Simulation summary

At the r²SCAN+rVV10 level, AgRuF7 in P21/c shows a theoretical electronic band gap of 0.84 eV. At the DFT-HSE06 level, Ag<sub>2</sub>CdSiSe<sub>3</sub>S in Cm shows a theoretical electronic band gap of 1.52 eV. At the DFT-HSE06 level, Ca<sub>3</sub>Cu<sub>2</sub>Ge<sub>2</sub>P<sub>4</sub> in P-3m1 shows a theoretical electronic band gap of 0.00 eV. At the DFT (LDA) level, Y<sub>4</sub>S<sub>5</sub> in I4/m shows a theoretical electronic band gap of 0.00 eV. According to DFT-HSE06, La6Zn2O10(O2) in Cm has a theoretical electronic band gap of 4.19 eV. According to DFT-r2SCAN, Sc3Ag2Ga in P4/mmm has a theoretical electronic band gap of 0.00 eV. According to HSEsol, Si<sub>7</sub>C in Amm2 has a theoretical electronic band gap of 0.00 eV. According to DFT-HSE06, SiGe4 in R-3m has a theoretical electronic band gap of 0.96 eV. As measured, Ge0.8Si0.2 (diamond, random alloy, Fd-3m) has a band gap of 0.85 eV (300 K). According to DFT-r2SCAN, CrAl<sub>10</sub> in Fd-3m has a theoretical electronic band gap of 0.00 eV. At the DFT-HSE06 level, Sr<sub>3</sub>Al<sub>2</sub>As<sub>4</sub> in C2/c shows a theoretical electronic band gap of 1.78 eV. According to GW (G₀W₀@r²SCAN), CdBeTe<sub>2</sub> in I-42d (start: r²SCAN) has a theoretical electronic band gap of 3.00 eV. According to DFT-r2SCAN, BaCdOPo in P6<sub>3</sub>mc (biaxially strained by +2.25% in the (10-10) plane) has a theoretical electronic band gap of 1.00 eV. According to DFT-HSE06, MnSiO3 in R-3 (on the lattice of MnGeO3) has a theoretical electronic band gap of 4.58 eV. According to DFT-HSE06, Ag5BiO4 in P21/c has a theoretical electronic band gap of 2.56 eV. At the DFT-HSE06 level, Ag<sub>2</sub>AlGaS<sub>4</sub> in I-4 shows a theoretical electronic band gap of 2.71 eV. At the N12 level, A7 P in R-3m shows a theoretical electronic band gap of 0.00 eV. In experiments on P (A17, Cmce), the band gap is 0.3 eV. According to mBJ, monazite LaPO<sub>4</sub> (r2SCAN-optimized structure) has a theoretical electronic band gap of 4.57 eV. In the lab, it shows a band gap of 8.7 eV. At the DFT-r2SCAN level, Ca2AgSn3 in Cm shows a theoretical electronic band gap of 0.00 eV. According to DFT-HSE06, Fe4Ni2GeSi in P-4m2 has a theoretical electronic band gap of 0.00 eV. At the DFT-r2SCAN level, PtSc<sub>7</sub>Cl<sub>12</sub> in R-3 shows a theoretical electronic band gap of 0.31 eV. According to DFT-HSE06, Rb<sub>3</sub>K<sub>5</sub>H<sub>8</sub> in R-3m has a theoretical electronic band gap of 3.99 eV. According to DFT-HSE06, the (100) surface of SrPd4Si4 in I4/m (8.3 Å film) has a theoretical electronic band gap of 0.00 eV. According to r²SCAN+rVV10, Ba<sub>2</sub>(C<sub>2</sub>O<sub>4</sub>)<sub>2</sub>·7H<sub>2</sub>O in C2/c has a theoretical electronic band gap of 4.11 eV. At the DFT-HSE06 level, AgMnTiS<sub>4</sub> in Imma shows a theoretical electronic band gap of 0.00 eV. According to HSE06+D3, HfZrSSe<sub>3</sub> in Cm has a theoretical electronic band gap of 1.21 eV. According to DFT-HSE06, Ca<sub>3</sub>YV<sub>4</sub>O<sub>12</sub> in Pm has a theoretical electronic band gap of 0.00 eV. According to GAM, Ti<sub>6</sub>Al<sub>2</sub>C in P-62m (using the Ti<sub>6</sub>Ga<sub>2</sub>C cell parameters) has a theoretical electronic band gap of 0.00 eV. According to DFT-r2SCAN, Pd<sub>2</sub>AuCu<sub>3</sub> in P4/mmm has a theoretical electronic band gap of 0.00 eV. At the DD-RSH-CAM with spin-orbit coupling level, ZnBe<sub>3</sub>Te<sub>4</sub> in P-43m shows a theoretical electronic band gap of 2.70 eV. At the DFT-r2SCAN level, B7NP6 in I-4m2 (-1.5% biaxial strain in the (001) plane) shows a theoretical electronic band gap of 0.73 eV. At the DFT-HSE06 level, C<sub>6</sub>H<sub>8</sub>GdNO<sub>9</sub>S in P-1 shows a theoretical electronic band gap of 4.02 eV. According to BEEF-vdW, Sc<sub>2</sub>SiAl in Pmma (using the Sc<sub>2</sub>GaAl cell parameters) has a theoretical electronic band gap of 0.00 eV.